C₄₀H₃₂N₂O₄ [#2]
functional: r²SCAN+rVV10 shifted to the HSE06 gap
index of refraction at 589 nm along a principal axis tilted 32° from b: 1.72
n (λ = 589 nm, E at 41° to a): 1.78
principal index of refraction at λ = 589 nm with vibration direction 33° from c: 1.99

NiPt₁₂Cu₃ [#123]
functional: DFT-r2SCAN
density of states at the Fermi energy: 0.81 per eV per atom

zinc(II) oxide [#62]
functional: r²SCAN+rVV10
density ρ: 5.69 g/cm3
energy above the lowest-energy combination of other phases: 50 meV atom⁻¹
cohesive energy: 3.88 eV/atom
measured: ZnO (P63mc): cohesive energy 174 kcal/mol; ZnO (hexagonal, P63mc): density 5.7 g/cm³ (293 K)

ScAl3N4 [Amm2], Amm2 order
functional: M06-HF
absorption edge at α = 10 μm⁻¹: 10.45 eV
optical reflectance for 589 nm light: 8.464 %
optical constant n at 589 nm: 1.821
k at 589 nm: 0.000
optical constant n at 193 nm: 1.960
k at 193 nm: 0.000

BaSrCa₂S₄ [#74]
functional: DFT-r2SCAN
electronic band gap at the r2SCAN level without SOC: 2.55 eV

Mo4SSe3Te4 [Cm], +1.2% shear strain between [010] and [100]
functional: revTPSS
hole effective mass (harmonic mean over directions): 1.707 m_e

Zr₂NbSe [#129]
functional: DFT-r2SCAN
net spin moment: 0.0 Bohr magnetons per atom

C₂₄H₃₀Cd₂N₂O₁₀ [#2]
functional: r²SCAN+rVV10
average QTAIM charge of N: -1.12 e
average QTAIM charge of H: 0.16 e
average QTAIM charge of Cd: 1.33 e
average QTAIM charge of C: 0.31 e
average QTAIM charge of O: -1.26 e

Ba₂Ir₂Ge₂B [#12]
functional: DFT-r2SCAN
real part of the relative permittivity at 633 nm: 4.3
dielectric loss factor ε″ at 633 nm wavelength: 10

NaMgSb [#216]
functional: DFT (LDA)
lowest zone-centre optic mode frequency (negative when imaginary): 186.7 cm^-1
optical anisotropy Δn (ne − no): 0.000

NbSeI [#160]
functional: r²SCAN+rVV10
average on-site force constant of Nb: 230 N/m
average on-site force constant of Se: 164 N/m
average on-site force constant of I: 83 N/m

epsilon-tetramanganese nitride, under uniaxial strain of +1% in the [001] direction
functional: DFT-HSE06
volume per atom: 14 Å^3/atom
measured: unstrained Mn4N (Pm-3m): volume 11.57 Å³/atom (diffraction)